Calculated properties

PBEsol+DMFT run on Sc2Ti2BiSb in No. 107 finished: Sommerfeld coefficient = 19.590 mJ/(mol K²)
PBEsol+DMFT at 600 K with a fixed double counting run on Ti2CuIn in No. 139 finished: proportion of states on the magnetic ions at the poorer edge of the DMFT band gap, defined as 0 if the gap is absent or set by a broad band = 0.00 %, electronic heat capacity coefficient by DMFT = 14.56 mJ/(mol K²)
r²SCAN+U run on Ca2HfWO6 in No. 14 finished: heat capacity C_v at 50 K = 30 J/(mol K), heat capacity C_v at 100 K = 87 J/(mol K), heat capacity C_v at 200 K = 163 J/(mol K), heat capacity C_v at 298 K = 199 J/(mol K), heat capacity C_v at 600 K = 234 J/(mol K), heat capacity C_v at 1000 K = 244 J/(mol K)
PBEsol+DMFT run on ZrCrSi4C6 in No. 25, -3% uniaxial strain parallel to [001] finished: Sommerfeld coefficient = 14.39 mJ/(mol K²)
PBEsol+DMFT run on TiZn3 in No. 194 finished: Sommerfeld coefficient = 6.136 mJ/(mol K²)
r²SCAN run on Co3Ta2S8 in No. 55 finished: energy above hull (E_hull) = 72 meV per atom, cohesive energy E_c = 4.91 eV atom⁻¹, Fermi-level density of states = 0.21 per eV per atom, band value of the electronic specific heat coefficient = 6.4 mJ/(mol K²), ρ = 5.40 g/cm^3, formation energy per atom including spin-orbit coupling = -0.776 eV atom⁻¹
r²SCAN run on Ca2PdZn2 in No. 71 finished: energy above hull (E_hull) = 23 meV per atom, cohesive energy E_c = 2.72 eV atom⁻¹, Fermi-level density of states = 0.55 per eV per atom, band value of the electronic specific heat coefficient = 6.45 mJ/(mol K²), ρ = 4.84 g/cm^3
PBEsol+DMFT run on HfTa2Nb2, (0001) film, thickness ≈ 10 Å, indices referred to the ordered cell finished: Sommerfeld coefficient = 15.950 mJ/(mol K²)
r²SCAN run on Ta3V8Pt in No. 160 finished: energy above hull (E_hull) = 86 meV per atom, cohesive energy E_c = 5.76 eV atom⁻¹, Fermi-level density of states = 0.88 per eV per atom, band value of the electronic specific heat coefficient = 24.8 mJ/(mol K²), ρ = 10.86 g/cm^3, formation energy per atom including spin-orbit coupling = -0.184 eV atom⁻¹
PBEsol run on MgCuP in No. 129 finished: entropy at 298.15 K = 87.69 J/(mol K)
r²SCAN run on LiGdSn in No. 186 finished: energy above hull (E_hull) = 0.0 meV per atom, cohesive energy E_c = 3.68 eV atom⁻¹, Fermi-level density of states = 0.13 per eV per atom, band value of the electronic specific heat coefficient = 0.93 mJ/(mol K²), ρ = 6.58 g/cm^3, formation energy per atom including spin-orbit coupling = -0.729 eV atom⁻¹
r²SCAN run on Ti3Ta2NbC6 in No. 12 finished: energy above hull (E_hull) = 8 meV per atom, cohesive energy E_c = 7.72 eV atom⁻¹, Fermi-level density of states = 0.29 per eV per atom, band value of the electronic specific heat coefficient = 8.2 mJ/(mol K²), ρ = 8.70 g/cm^3, formation energy per atom including spin-orbit coupling = -0.876 eV atom⁻¹
r²SCAN run on Ti4Co2Al5 in No. 10 finished: energy above hull (E_hull) = 106 meV per atom, cohesive energy E_c = 4.60 eV atom⁻¹, Fermi-level density of states = 0.37 per eV per atom, band value of the electronic specific heat coefficient = 9.6 mJ/(mol K²), ρ = 4.39 g/cm^3
r²SCAN run on Ti4VCo3 in Pmmm finished: energy above hull (E_hull) = 32 meV per atom, cohesive energy E_c = 4.98 eV atom⁻¹, Fermi-level density of states = 0.67 per eV per atom, band value of the electronic specific heat coefficient = 12.56 mJ/(mol K²), ρ = 6.27 g/cm^3
PBEsol+DMFT run on TiZrVTe6 in No. 8 finished: Sommerfeld coefficient = 52.119 mJ/(mol K²)
PET-OMAD-S (machine-learned potential) run on ZrOs in No. 166 finished: mean linear expansion coefficient α at 300 K = 6.303 10⁻⁶/K, Grüneisen parameter at 300 K = 1.698, C_p at 300 K = 47.72 J/(mol K), entropy at 298.15 K = 66.60 J/(mol K)
PBEsol+DMFT run on Ni2CuSe6 in No. 12, -1% uniaxial strain parallel to [010] finished: Sommerfeld coefficient = 11.016 mJ/(mol K²)
r²SCAN run on SrCu4Bi in F-43m finished: energy above hull (E_hull) = 323 meV per atom, cohesive energy E_c = 3.29 eV atom⁻¹, Fermi-level density of states = 0.25 per eV per atom, band value of the electronic specific heat coefficient = 3.54 mJ/(mol K²), ρ = 8.60 g/cm^3, formation energy per atom including spin-orbit coupling = 0.002 eV atom⁻¹
PBEsol+DMFT run on FeAuSb4 in P2/m, -3% biaxial strain in the (001) plane finished: Sommerfeld coefficient = 7.884 mJ/(mol K²)
r²SCAN run on KPO3NH3 in No. 14 finished: heat capacity C_v at 50 K = 25.2 J/(mol K), heat capacity C_v at 100 K = 55.8 J/(mol K), heat capacity C_v at 200 K = 91.8 J/(mol K), heat capacity C_v at 298 K = 115.2 J/(mol K), heat capacity C_v at 600 K = 158.4 J/(mol K), heat capacity C_v at 1000 K = 186.3 J/(mol K)
PBEsol+DMFT run on LaCuO3 in R-3c, +1% biaxial strain in the (0001) plane finished: Sommerfeld coefficient = 3.780 mJ/(mol K²)
self-consistent phonons (a learned potential corrected by r²SCAN, on DFT's structure as the potential relaxed it when warm) run on SmS in No. 225, temperature: 300 finished: lattice vibrational entropy at T = 300 K (SCPH, ML force field corrected to r2SCAN) = 67.2 J/(mol K), temperature above which the structure is dynamically stable by SCPH with a machine-learning potential corrected to r2SCAN = 0.0 K, anharmonicity measure σ^A at 300 K without zero-point motion (SCPH, r2SCAN-corrected potential) = 0.20; vs lab value: standard entropy 81.2 J/(mol K) (cubic, 298 K)
PBEsol+DMFT run on hexagonal Ni3N finished: Sommerfeld coefficient = 7.756 mJ/(mol K²)
a learned potential, harmonic, at constant volume, on a structure that the potential relaxed and DFT didn't run on Pt4Si in No. 65 finished: MLIP harmonic C_V(298 K) = 116.5 J/(mol K)
PBEsol+DMFT run on MnB4 in Pnnm, -1.5% uniaxial strain along [001] finished: Sommerfeld coefficient = 8.090 mJ/(mol K²)
PBEsol+DMFT run on Mn2Fe in No. 12 finished: Sommerfeld coefficient = 11.826 mJ/(mol K²)
r²SCAN, quasi-harmonic to first order, at constant pressure, with the electrons' part, if any run on BaY2O4 in No. 62 finished: C_P (r²SCAN, T = 300 K) = 150.5 J/(mol K)
r²SCAN run on ZnMnN in No. 8 finished: energy above hull (E_hull) = 132 meV per atom, cohesive energy E_c = 3.42 eV atom⁻¹, Fermi-level density of states = 0.37 per eV per atom, band value of the electronic specific heat coefficient = 2.64 mJ/(mol K²), ρ = 6.29 g/cm^3
PBEsol+DMFT run on L12 PtNi3 in No. 221 finished: Sommerfeld coefficient = 38.556 mJ/(mol K²)
r²SCAN+rVV10, harmonic run on PtIrTe3 in R-3m finished: max. phonon freq. (r2SCAN) = 182 cm^-1, vib. entropy (298 K, r2SCAN) = 199.0 J/(mol K), frequency of the most unstable phonon mode from r2SCAN (negative, or 0 if all modes are stable) = 0 cm^-1, RMS displacement of Te along one axis at 0 K (r2SCAN) = 0.0347 Å, mean vibration frequency of tellurium atoms with the r²SCAN meta-GGA = 127 cm^-1, ⟨F⟩_Te (r²SCAN) = 133 N/m
r²SCAN run on Zn2SnO4 in P4122 finished: 300 K volume = 11.70 Å3/atom, density ρ at T = 300 K = 6.36 g/cm^3, static-lattice bulk modulus = 165 GPa, B(0 K) = 160 GPa, B(300 K) = 158 GPa, Cp at 300 K = 139.3 J/(mol K); vs lab value: Zn2SnO4 (inverse cubic spinel, Fd-3m): bulk modulus 150 GPa (300 K, high-pressure synchrotron powder XRD); Zn2SnO4 (spinel, Fd-3m): density 6.393 g/cm³ (X-ray density)
r²SCAN run on CaNi4Ga4 in No. 137 finished: energy above hull (E_hull) = 84 meV per atom, cohesive energy E_c = 3.94 eV atom⁻¹, Fermi-level density of states = 0.61 per eV per atom, band value of the electronic specific heat coefficient = 12.87 mJ/(mol K²), ρ = 6.98 g/cm^3